{"formula": "(101) NbGa2Al surface", "sg": "#119", "case": "top layer Ga, then Nb", "xc": "r2SCAN", "E_vac − EF [eV]": 4.4}
{"formula": "Cs11Sb3O13", "sg": "#2", "xc": "r2SCAN", "magnetization M [Bohr magnetons per atom]": 0.0}
{"formula": "Sr4NiPtCu2P4", "sg": "#44", "case": "-2% biaxial strain in the (001) plane", "xc": "MACE-MPA-0 (machine-learned potential)", "lowest zone-centre optic mode frequency (negative when imaginary) [cm-1]": 69.70}
{"formula": "calcium hexafluorosilicate", "sg": "#148", "xc": "HSE06", "a-axis length [angstrom]": 5.500, "unit cell dimension c [angstrom]": 13.69, "volumetric mass density [g cm⁻³]": 2.531, "mean NN distance [angstrom]": 1.764, "observed": "a = 5.35, c = 13.583 Å (laboratory powder X-ray diffraction); CaSiF6 (tetragonal): density = 2.662 g/cm³"}
{"formula": "SrB2S4", "sg": "#14", "case": "substitutional F on the S site (F_S), site 4e at 0.27 0.01 0.86, in the growth that favours it most", "xc": "r²SCAN with HSE06 band edges", "formation energy with the Fermi level at midgap [eV]": 1.45}
{"formula": "TiVGe4", "sg": "#22", "case": "+2.4% biaxial strain in the (001) plane", "xc": "PBEsol", "calculated band gap [eV]": 0.0}
{"formula": "L12-ordered AgCu3", "xc": "EAM (force field)", "compression modulus [GPa]": 107}
{"formula": "InSbV2O8", "sg": "#3", "xc": "B3PW91", "calculated min. direct gap [eV]": 3.988}
{"formula": "PdCoO2(0001) (R-3m)/FeSi2(201) (Cmce)", "xc": "r²SCAN+rVV10", "remark": "this method failed a lab check: work of separation", "work of interfacial separation [J/m²]": 4.75}
{"formula": "MgZr4(PO4)6", "sg": "#7", "xc": "r2SCAN", "mh* (∥ b) [mₑ]": 24, "hole effective mass at 11 degrees from the crystallographic a direction [mₑ]": 26, "hole effective mass at 11° from the normal to the ab plane [mₑ]": 32}
{"formula": "HfIrZn", "sg": "#63", "xc": "r2SCAN", "real part of the dielectric function at 633 nm": 2.9, "optical dielectric constant (imaginary part, 633 nm)": 12}
{"formula": "Ti4SnC2As", "sg": "#187", "xc": "r2SCAN", "(ρλ)_max (worst transport axis) [×10⁻¹⁶ Ω m²]": 90.7}
{"formula": "orthorhombic barium fluoride", "sg": "#62", "case": "interstitial Li (Li_i), in the growth that favours it most", "xc": "r²SCAN with HSE06 band edges", "remark": "further charges may be stable", "formation energy with the Fermi level at midgap [eV]": -1.45}
{"formula": "Nb2Co2Ni", "sg": "Immm", "xc": "r2SCAN", "enthalpy of formation [eV atom⁻¹]": 0.0}
{"formula": "Ca5Si2N6", "sg": "#15", "xc": "r2SCAN", "lattice thermal conductivity along the a axis at room temperature from the Boltzmann transport equation with r2SCAN [W/mK]": 2.87, "phonon thermal conductivity along b at room temperature from r²SCAN Boltzmann transport calculations [W/mK]": 2.22, "lattice thermal conductivity along the c axis at room temperature (BTE, r2SCAN) [W/mK]": 2.24, "r2SCAN BTE mean free path Λ50 at 50% thermal conductivity accumulation at room temperature [nm]": 4.2, "lattice contribution to the thermal conductivity at room temperature (directional average, single isotope per element, r2SCAN + BTE) [W/mK]": 2.45, "Γ_4ph/Γ_total of heat-carrying phonons at room temperature (r2SCAN, BTE) [%]": 18.7}
{"formula": "yttrium oxytelluride", "sg": "#164", "case": "temperature: 300", "xc": "r2SCAN", "κL along the highest-κ direction at room temperature (r2SCAN, BTE) [W/mK]": 10.89, "lattice contribution to the thermal conductivity at room temperature (directional average, single isotope per element, r2SCAN + BTE) [W/mK]": 10.85, "Γ_4ph/Γ_total of heat-carrying phonons at room temperature (r2SCAN, BTE) [%]": 5.0, "r2SCAN BTE mean free path Λ50 at 50% thermal conductivity accumulation at room temperature [nm]": 35.3, "lattice thermal conductivity along the a axis at room temperature from the Boltzmann transport equation with r2SCAN [W/mK]": 10.89, "phonon thermal conductivity along b at room temperature from r²SCAN Boltzmann transport calculations [W/mK]": 10.89}